DFT results

hybrid DFT (HSE06) run on Pt4Pd3Sb in C2/m finished: density of states within about 0.4 eV of the Fermi level = 0.670 states/eV per atom
r2SCAN+rVV10 run on zinc germanium phosphide (101) [I-42d] covered by Mo2GaC (0001) [P6_3/mmc] finished: shortest distance across = 2.39 Å, interface dipole = 0.0805 eV
DFT (r2SCAN) run on CaGaN in P4/nmm finished: spin polarisation of the current, negative for the minority spin = 0.00 %, lowest plasma frequency of any direction = 1.94 eV, highest plasma frequency of any direction = 4.99 eV, resistivity times mean free path = 25.2 10⁻¹⁶ Ω m², resistivity times mean free path, along the best axis = 18.4 10⁻¹⁶ Ω m², resistivity times mean free path, along the worst axis = 96.7 10⁻¹⁶ Ω m²
r2SCAN+SOC run on BaZnP2O7 in P-1, conduction electrons finished: Seebeck coefficient at 300 K (doping 1e+18 per cm³) = -416 μV/K, Seebeck coefficient at 300 K (doping 1e+19 per cm³) = -224 μV/K, Seebeck coefficient at 300 K (doping 1e+20 per cm³) = -75 μV/K
DFT (LDA) run on Mg2OS in Cm (remark: doubtful: it includes the strain energy of another functional's geometry) finished: formation energy = -2.16 eV/atom
r2SCAN+U run on NiPd(BO3)2 in R-3 finished: bulk over shear modulus = 1.87, longitudinal sound speed = 7.71 km/s, transverse sound speed = 4.31 km/s, mean sound speed = 4.80 km/s, Debye temperature = 687 K, minimum lattice thermal conductivity = 2.1 W/(m K)
r2SCAN and r2SCAN+rVV10 run on AgAlGeSe4 in I-4 finished: refractive indices for light polarised (across c) = 2.673, refractive indices for light polarised (along c) = 2.654
DFT (r2SCAN) run on MgTi6S12 in C2/m finished: formation energy = -1.56 eV/atom
DFT (r2SCAN) run on Y4ZrSi in C2/m finished: largest atomic moment = 0.43 μB, magnetisation = 0.01 T, size of the spin polarisation at Fermi level = 13 %, lead of parallel spins over the best other order = -17 meV per magnetic atom
hybrid DFT (HSE06) run on ordered Sr0.8Ca0.2O in I4/m finished: calculated least direct gap = 4.98 eV
SCAN+rVV10 run on CuFeBr2I2 in P1 (remark: doubtful: it includes the strain energy of another functional's geometry) finished: formation energy = -0.64 eV/atom
DFT (r2SCAN) run on TmIr2 (311) surface in Fd-3m, outermost layer Ir, subsurface Tm finished: work function = 4.26 eV
DFT (r2SCAN) run on TaSiN3 in C2/m finished: calculated band gap = 0.79 eV
hybrid DFT (HSE06) run on AgInTe2 in I-42d (remark: without LO-TO splitting) finished: highest zone-center phonon frequency = 165 cm-1; vs experimental value: highest zone-centre phonon 168 cm⁻¹ (far-infrared reflectivity)
DFT (r2SCAN) run on Cu2ZnSiSe2S2 in Fmm2, temperature: 600 K finished: cubic forces at classical thermal displacements percent of harmonic = 28, four phonon percent of heat carrying phonons scattering = 25, tunnelling percent of conductivity = 7
DFT (r2SCAN) run on NaHgP (0001) surface in P6_3/mmc finished: work function = 2.42 eV